Computed values

| compound | space group | theory | result | observed |
|---|---|---|---|---|
| NiSO4 | Cmcm | r2SCAN+U | calculated smallest direct band-gap energy Eg,dir 3.95 eV | - |
| LiCo2O4 | P2/m | HSE06 | calculated smallest direct band-gap energy Eg,dir 2.44 eV; mass density 4.84 g/cm³ | - |
| AgCa2YS4 | I4/mmm | HSE06 | calculated smallest direct band-gap energy Eg,dir 3.55 eV; mass density 3.75 g/cm³ | - |
| Li4Ta2O5 | Pmma | HSE06 | calculated smallest direct band-gap energy Eg,dir 1.72 eV | - |
| K3NbO(HF2)F5 | C2/c | HSE06 | calculated smallest direct band-gap energy Eg,dir 6.31 eV | - |
| NaSbS2 | R-3m | HSE06 | calculated smallest direct band-gap energy Eg,dir 1.75 eV | NaSbS2 (alloy, Fm-3m): smallest direct gap = 2.0 eV (film, optical absorption) |
| CsInZr2O6 | P-1 | HSE06 | calculated smallest direct band-gap energy Eg,dir 5.50 eV | - |
| Nb2OCl7 | Cm | HSE06 | calculated smallest direct band-gap energy Eg,dir 2.23 eV | - |